compound & symmetry & system & observed & functional & remark & result \\
\hline
SrCeInBr$_6$ & P$\bar{3}$1c & - & - & HSE06 & - & sizes of the largest moments within atomic spheres (Ce) 0.99 μB \\
IrF3 & R-3c & - & - & r2SCAN & - & elastic constant (C11) 101 GPa; elastic constant (C12) 36.9 GPa; elastic constant (C13) 59.3 GPa; elastic constant (C33) 97.3 GPa; elastic constant (C44) 53.8 GPa; elastic constant (C14) -26.0 GPa \\
Y$_2$TeSe$_2$ & Immm & $\mathrm{H_{i}}$, in the growth that favours it most & - & r2SCAN+rVV10 with HSE06 band edges & - & formation energy with Fermi level at valence band top (charge +1) 0.28 eV; formation energy with Fermi level at valence band top (charge 0) 2.25 eV; formation energy with Fermi level at valence band top (charge -1) 3.08 eV \\
Pd2TmSi2 & #139 & - & - & r2SCAN & metallic, and in good metals electrons carry most of the heat & bulk over shear modulus 2.62; longitudinal sound speed 5.02 km/s; transverse sound speed 2.52 km/s; mean sound speed 2.83 km/s; Debye temperature 330 K; minimum lattice thermal conductivity 0.86 W/(m K) \\
RbTaP$_2$O$_8$ & C2/m & +1.5% uniaxial strain along [001], other dimensions held & - & AM05 & doubtful & electron effective mass 1.07 m_e \\
Cu$_3$Au$_2$Zn$_4$ & C2/m & - & - & r2SCAN & - & states at Fermi level with spin-orbit coupling 0.27 per eV per atom \\
Mg$_6$TiO$_8$ & Fm$\bar{3}$m & -1.5% uniaxial strain along [001] & - & SevenNet-0 (machine-learned potential) & - & lowest optical phonon at the zone centre (negative if imaginary) 155.7 cm⁻¹ \\
LiGdS$_2$ & R$\bar{3}$m & - & - & r2SCAN & - & hole mass (in the ab plane) 2.4 m_e; hole mass (along c) 0.50 m_e \\
PbFCl-type ZrOS & - & conduction-band electrons & - & r2SCAN + SOC & - & Seebeck coefficient at 600 K (doping 1e+18 per cm³) -485 μV/K; Seebeck coefficient at 600 K (doping 1e+19 per cm³) -290 μV/K; Seebeck coefficient at 600 K (doping 1e+20 per cm³) -118 μV/K \\
ScMn$_6$As$_4$ & P$\bar{6}$m2 & - & - & r2SCAN & - & electrons per atom (filled shells, Sc 3d) 1.9; band centre from the Fermi level (filled shells, Sc 3d) -2.50 eV; electrons per atom (filled shells, Mn 3d) 5.7; band centre from the Fermi level (filled shells, Mn 3d) -3.15 eV; electrons per atom (filled shells, As 4s) 1.7; band centre from the Fermi level (filled shells, As 4s) -12.14 eV \\
RhNiCuGa & F$\bar{4}$3m & - & - & PET-OMat-S (machine-learned potential) & - & lowest optical phonon at the zone centre (negative if imaginary) 173.8 cm⁻¹ \\
AgCdAlTe3 & Cm & - & - & r2SCAN and r2SCAN+rVV10 & - & static dielectric constant 10 \\
LiPtSb & P6$_3$/mmc & - & - & r2SCAN & - & bulk modulus 102 GPa \\
P63/mmc MoTe2(0001) on P63/m Ba4Ta2O9(0001) & - & - & - & r2SCAN+rVV10 & - & work of separation 0.224 J/m²; shortest distance across 3.65 Å; interface dipole 0.662 eV \\
IrSbS & Pca2$_1$ & - & a = 6.025, b = 6.025, c = 6.025 Å (diffraction, on the paper's own axes); IrSbS (pyrite type, P213): density 10.45 g/cm³ (298 K, ordered, X-ray density) & r2SCAN & - & lattice constant a 6.078 Å; lattice constant b 6.066 Å; lattice constant c 6.079 Å; density 10.26 g/cm³; mean distance to the nearest neighbour 2.459 Å \\
LiZrPtIn & P4/nmm & - & - & MACE-MPA-0 (machine-learned potential) & without LO-TO splitting & highest zone-center phonon 340 cm-1 \\
Zr$_2$WRu$_5$B$_2$ & P4/mbm & - & - & r2SCAN & - & electrons per atom (filled shells, Zr 4d) 2.9; band centre from the Fermi level (filled shells, Zr 4d) -3.01 eV; electrons per atom (filled shells, W 5d) 4.6; band centre from the Fermi level (filled shells, W 5d) -3.69 eV; electrons per atom (filled shells, Ru 4d) 7.2; band centre from the Fermi level (filled shells, Ru 4d) -3.20 eV \\
rhodium ditelluride/ML h-BN junction & - & - & - & r2SCAN+rVV10 with HSE06 band edges & - & electron barrier 3.919 eV; hole barrier 1.702 eV \\
C$_{14}$H$_{12}$S$_6$ & C2/c & - & - & r2SCAN+rVV10 & - & elastic constant (C44) 1.9 GPa; elastic constant (C55) 13.3 GPa; elastic constant (C66) 3.7 GPa; elastic constant (C15) -3.5 GPa; elastic constant (C25) -2.0 GPa; elastic constant (C35) 3.5 GPa \\
ZrNbSi$_2$As$_2$ & P4mm & - & - & PET-OMat-S (machine-learned potential) & - & lowest optical phonon at the zone centre (negative if imaginary) 100.5 cm⁻¹ \\
AgCd2PaO6 & C2/m & - & - & r2SCAN & - & electron effective mass 4.80 m_e \\
C & Fd-3m & As on C's site next to Be on C's site & - & r2SCAN & - & lowest energy found relative to the nearest pair (charge -1, 2.52 Å apart) 0.00 eV; lowest energy found relative to the nearest pair (charge -1, 2.95 Å apart) 0.37 eV; lowest energy found relative to the nearest pair (charge -1, 3.56 Å apart) 0.82 eV \\
La2IrAu3Al4 & P-4m2 & - & - & r2SCAN & - & states at the Fermi level 0.52 per eV per atom \\
VRuO$_4$ & Cmmm & on the lattice of TaRuO4 & - & PBEsol & doubtful; without LO-TO splitting & highest zone-center phonon 554 cm-1 \\